Computed values

When Ga2O3 (C2/m) is measured, the smallest direct gap is 4.9 eV (β, ARPES). According to MS2, β-gallia (C2/m) has a theoretical Eg (direct) of 2.518 eV.

At the r2SCANh level, ordered Sc0.75Al0.25N (P3m1) (constrained to the Ga3AlN4 lattice) shows a theoretical Eg (direct) of 4.057 eV.

At the GW (G₀W₀@PBEsol) level, smithsonite (zinc carbonate) shows a theoretical Eg (direct) of 7.191 eV.

According to HSE06@PBE, Ca2AsCl (R-3m) has a theoretical Eg (direct) of 2.147 eV.

When BaMoO4 (I41/a) is measured, the optical gap is 4.3 eV (scheelite, powder, solid-state synthesis at 900 C, crystallite size 154 nm, UV-Vis absorption). According to HSE06@PBE, tetragonal barium molybdate has a theoretical Eg (direct) of 5.866 eV.

According to HSE06@PBE, ordered Si2.5Ge0.5N4 (Pm) (biaxially strained by +0.75% in the (001) plane) has a theoretical Eg (direct) of 5.549 eV.

At the HSE06@PBE level, lithium hexafluoroarsenate (R-3) shows a theoretical Eg (direct) of 7.812 eV.

According to HSE06@PBE, Ga2S2Te (I4_1md) (biaxially strained by +2.4% in the (001) plane) has a theoretical Eg (direct) of 3.077 eV.

Experiment gives C (Fd-3m) a smallest direct gap of 7.3 eV (diamond). According to GGA-PBE, carbon (Fd-3m) has a theoretical Eg (direct) of 5.610 eV.

At the WC level, In2GaN3 (P-3m1) shows a theoretical Eg (direct) of 0.619 eV.

According to HSE06 hybrid DFT, cubic calcium zirconium oxide (Pm-3m) has a theoretical Eg (direct) of 5.326 eV.

At the GW (G₀W₀@PBE) level, ScAlN2 (P3m1) (+2.4% biaxial strain in the (0001) plane) shows a theoretical Eg (direct) of 3.807 eV.

According to GGA-PBE, cubic Rb3Bi (Fm-3m) (+1.5% strain applied along the [111] axis) (remark: doubtful: the gap is so narrow that the bands may be crossed or inverted) has a theoretical Eg (direct) of 0.170 eV.

At the WC level, a sheet of BiSbSeTe2 (bilayer, 0° twist, Te atop Se) shows a theoretical Eg (direct) of 0.472 eV.

According to r2SCANh, Ga2AlBN4 (P-42m) (biaxially strained by +1.5% in the (001) plane) has a theoretical Eg (direct) of 4.071 eV.

In experiments on SnO2 (P42/mnm), the band gap is 3.6 eV (300 K, optical). At the HSE06@PBE level, rutile stannic oxide shows a theoretical Eg (direct) of 2.749 eV.